Calculated properties

When Y3Mg3IrCuAl (P-6) is calculated with r²SCAN, the ε_2 at 0.5 eV excluding the intraband (Drude) term is 88, the ε_2 at 0.75 eV excluding the intraband (Drude) term is 62, the ε_2 at 1 eV excluding the intraband (Drude) term is 28, the ε_2 at 1.25 eV excluding the intraband (Drude) term is 26, the ε_2 at 1.5 eV excluding the intraband (Drude) term is 25 and the ε_2 at 2 eV excluding the intraband (Drude) term is 19. We ran r²SCAN on La2MgGa3Al4 (P-4m2) and found that its plasma frequency is 3.89 eV, its RMS Fermi velocity is 4.55 ×10⁵ m/s, its ρ_0 × λ is 16.4 ×10⁻¹⁶ Ω m², its plasma frequency along the direction where it is lowest is 3.53 eV, its ħω_p (max) is 4.52 eV and its ρλ along the most favorable axis is 12.3 ×10⁻¹⁶ Ω m². When Ta migration by the interstitial mechanism in ZnTe (zinc-blende, charge +1, unpaired electrons: 2) is calculated with RPA+ on HSE06's orbitals (remark: The search reached its limit of time before it had tried every likely hop, so a lower path is likelier than usual; this method missed its lab check), the 3D migration barrier is 1.28 eV. We ran r²SCAN on MgSi8C8(0001) surface (R-3m) and found that its E_vac − E_VBM is 2.7 eV. When SiC (I212121) is calculated with PET-OMAD-S (machine-learned potential) (remark: without LO-TO splitting), the top zone-centre optical mode is 943 cm-1. Measurements on SiC (3-layer polytype, F-43m) find a highest zone-centre phonon of 795 cm⁻¹ (Raman). We ran r2SCAN+U on Tl2NiGeO5 (P2/m) (remark: the magnetic order is undecided) and found that its total magnetic moment per atom is 0.0 μB/atom. When holes in SrP3 (C2/m) is calculated with r2SCAN + spin-orbit coupling (remark: The undoped crystal's own electrons and holes change the coefficient by 10 μV/K or more up to 10¹⁸ per cm³ at 600 K and up to 10¹⁹ at 900 K, and the second set's often at heavier doping and lower temperature too. Those values, of which some even have their sign reversed, hang on the gap, and on giving electrons and holes the same relaxation time. r2SCAN usually makes a gap too narrow. HSE06 gives these bands a gap of 0.96 eV), the S (600 K, doping 1e+18 cm⁻³) is 475 μV K⁻¹, the S (600 K, doping 1e+19 cm⁻³) is 438 μV K⁻¹, the S (600 K, doping 1e+20 cm⁻³) is 243 μV K⁻¹ and the S (600 K, doping 1e+21 cm⁻³) is 57 μV K⁻¹. We ran HSE06 on MgY2ScO (P4/mmm) and found that its lowest Γ-point phonon frequency excluding acoustic modes (imaginary reported as negative) is 114.0 cm-1. We ran r²SCAN on Ba2Ag(BO3)2 (C2/m) and found that its electric field gradient V_zz at B is 2.65 ×10²¹ V/m², its EFG asymmetry parameter η at the B site is 0.28, its magnitude of the B quadrupole coupling constant is 2.60 MHz and its max. NQR freq. (B) is 1.32 MHz. We ran r²SCAN on CsReCl6 (R-3) and found that its mean Re spin magnetic moment including the spin polarization it induces is 1.98 μ_B. We ran r²SCAN on Ag6Au5In (Immm) and found that its ε_2 at 0.5 eV excluding the intraband (Drude) term is 80, its ε_2 at 0.75 eV excluding the intraband (Drude) term is 26, its ε_2 at 1 eV excluding the intraband (Drude) term is 13, its ε_2 at 1.25 eV excluding the intraband (Drude) term is 10, its ε_2 at 1.5 eV excluding the intraband (Drude) term is 6.6 and its ε_2 at 2 eV excluding the intraband (Drude) term is 4.5. When LaAu4Zn9 (I4/mcm) is calculated with r²SCAN, the CIE 1976 lightness is 84, the CIELAB a* (+ red, − green) is 1, the b* is 7 and the chroma (C*_ab) is 7.